We ran DFT-r2SCAN on Pd4Pt3Sn in #12 and found that its elastic modulus c44 is 67.1 GPa, its elastic modulus c55 is 47.3 GPa, its elastic modulus c66 is 73.9 GPa, its elastic modulus c15 is -21.8 GPa, its elastic modulus c25 is -3.5 GPa and its elastic modulus c35 is 22.2 GPa.
When ScHfZr4Ge4 in #83 is calculated with DFT-r2SCAN, the Sc 3d partial density of states at the Fermi level per eV per Sc atom is 1.09, the Hf 5d partial density of states at the Fermi level per eV per Hf atom is 0.98, the Zr 4d partial density of states at the Fermi level per eV per Zr atom is 0.83, the Ge 4s partial density of states at the Fermi level per eV per Ge atom is 0.006 and the Ge 4p partial density of states at the Fermi level per eV per Ge atom is 0.10.
When Y2Ir3Ge in #194 is calculated with DFT-r2SCAN, the volume-normalized absorption cross section of a small nanosphere in water (400–700 nm) is 12 μm²/μm³ and the volume-normalized absorption cross section of a small nanosphere in water (700–1350 nm) is 5.2 μm²/μm³.
We ran DFT-PBEsol on ordered Sn0.5Ge0.5Se0.5Te0.5 in #47 (P = 2 GPa) and found that its calculated E_g is 0.00 eV.
We ran DFT-r2SCAN on Pt3Cu2Ag in #164 and found that its E_form is -0.15 eV atom⁻¹.
When CaSiO2 in #2 is calculated with DFT-r2SCAN, the density ρ is 2.84 g/cm³, the energy relative to competing phases is 93 meV per atom and the E_coh is 5.93 eV atom⁻¹.
When Gd5Bi3 in #193 is calculated with r²SCAN+rVV10, the bulk modulus B_0 is 60 GPa.
We ran DFT-PBEsol on Ga2AlSb3 in #156 (remark: without LO-TO splitting) and found that its highest Γ-point phonon frequency is 324 cm⁻¹.
When CoNi2Pd in #123 is calculated with DFT-r2SCAN, the cell volume per atom is 11.9 Å³/atom.
In experiments on GeTe (R3m), the surface electron affinity is 4.2 eV (2e+20 carriers per cm³, from Al-Al2O3-GeTe junction, tunnelling). We ran r²SCAN+rVV10 on a (11-20) slab of alpha-germanium monotelluride (outermost layer a half layer of GeTe, subsurface GeTe, from the bulk band edges) and found that its surface EA is 4.07 eV.
We ran DFT-r2SCAN on GeIrS in #14 and found that its absolute value of the nuclear quadrupole coupling constant of sulfur is 2.75 MHz and its position of the highest-frequency peak in the sulfur NQR spectrum is 1.51 MHz.
We ran WC on Sr2Ca2Bi2Se in #139 and found that its E_form is -1.21 eV atom⁻¹.
We ran DFT-PBEsol on Mg3Y4Sn in #166 (uniaxial [11-20] strain of -2.4%, laterally clamped) and found that its DOS within ~0.2 eV of E_F is 0.771 states/eV per atom, its energy difference ΔE with respect to the unstrained lattice is 5.123 meV per atom and its applied uniaxial stress (σ > 0 for tension) is -2.677 GPa.
We ran HISS on InGa2BP4 in Pm (on the lattice of InGa2BAs4) and found that its calculated E_g is 1.33 eV.
We ran DFT-r2SCAN on Cs3Te2OF10 in #139 and found that its electron effective mass m* is 10.00 m_e.
When K2Pu2SnS6 in #12 is calculated with r²SCAN+rVV10, the onset of opposite-spin states below the top of the valence band is 1.72 eV and the opposite-spin CBM relative to the overall CBM is 0.27 eV.
When (H3O)2SO4·6H2O in Cc is calculated with r²SCAN+rVV10 shifted to the HSE06 gap, the RI (long-wavelength limit) is 1.43, the ε_∞ is 2.05, the n(589 nm) is 1.44, the long-wavelength birefringence is 0.022, the birefringence at 589 nm is 0.022 and the Abbe number is 88.
We ran DFT-r2SCAN on InGa2P2As in #119 (P = 1.5 GPa) and found that its volume strain ε_V is -1.887 %.
When Co4As11Te in #8 is calculated with DFT-r2SCAN, the net magnetization is 0.06 μB per atom.
We ran r²SCAN+U on CrGeIrO6 in #102 and found that its in-plane (ab) electron effective mass is 0.66 m_e and its conduction-band effective mass along c is 4.1 m_e.
When YSc2HfP4 in #10 is calculated with DFT-r2SCAN, the elastic modulus c11 is 207 GPa, the elastic modulus c12 is 53.0 GPa, the elastic modulus c13 is 67.6 GPa, the elastic modulus c22 is 208 GPa, the elastic modulus c23 is 68.6 GPa and the elastic modulus c33 is 193 GPa.
When a random solid solution of Ru0.5Ni0.5Al in #221 is calculated with DFT-r2SCAN, the alloy mixing energy E_mix is -47.9 meV per atom, the regular-solution interaction parameter is -0.383 eV per shared site, the density ρ is 7.08 g/cm³ and the excess volume relative to Vegard's law is 0.4 %.
We ran r²SCAN+rVV10 on CuMg2GaS4 in #121 and found that its cell volume per atom is 20.4 Å³/atom.
When Rb2WClI2Br3 in #42 (ε_[100] = +0.5%, uniaxial) is calculated with DFT-PBEsol, the DOS within ~0.2 eV of E_F is 1.104 states/eV per atom, the energy difference ΔE with respect to the unstrained lattice is 0.048 meV per atom and the applied uniaxial stress (σ > 0 for tension) is 0.068 GPa.
When Ag6ZnSn in #2 is calculated with DFT-r2SCAN, the 4d orbital population per Ag atom (occupied states) is 9.9, the DOS-weighted average of E − E_F over occupied Ag 4d states is -4.92 eV, the 3d orbital population per Zn atom (occupied states) is 10, the DOS-weighted average of E − E_F over occupied Zn 3d states is -7.46 eV, the 5s orbital population per Sn atom (occupied states) is 1.7 and the DOS-weighted average of E − E_F over occupied Sn 5s states is -7.41 eV.
When Rb3ErV2O8 in #164 (in the K3ErV2O8 lattice) is calculated with mBEEF, the maximum site-projected spin moment is 2.776 Bohr magnetons.
Experimentally, RuO2 (P42/mnm) has a Debye temperature of 587 K (single crystal, calorimetric, T^3 term of specific heat). We ran DFT-r2SCAN on RuO2 in Pbcn and found that its K/μ is 2.54, its P-wave velocity V_P is 7.34 km/s, its transverse sound velocity is 3.73 km/s, its average acoustic velocity is 4.18 km/s, its Debye temperature (Θ_D) is 571 K and its minimum phonon thermal conductivity is 1.7 W/m-K.
When Se(Cd) in Cd2OSe in #122 is calculated with r²SCAN with HSE06 band edges (remark: further charges may be stable), the number of singly occupied orbitals in the +2 charge state is 0.00 and the number of singly occupied orbitals in the +1 charge state is 1.
We ran DFT-r2SCAN on ScPaV2O8 in #82 and found that its E_hull is 64 meV per atom, its E_coh is 6.74 eV atom⁻¹, its density ρ is 6.25 g/cm³ and its ΔH_f (incl. SOC) is -3.214 eV atom⁻¹.
We ran r²SCAN+rVV10 on KNaPtTe2 in Cmc21 and found that its E_form is -0.85 eV atom⁻¹.
We ran DFT-r2SCAN on MgAuO2 in #2 and found that its K/μ is 2.68, its P-wave velocity V_P is 4.89 km/s, its transverse sound velocity is 2.44 km/s, its average acoustic velocity is 2.74 km/s, its Debye temperature (Θ_D) is 352 K and its minimum phonon thermal conductivity is 1.0 W/m-K.
We ran SevenNet-l3i5 (machine-learned potential) on Ni7Ge in #187 (+2.4% equibiaxial strain in (0001)) and found that its cell volume per atom is 11.4 Å³/atom.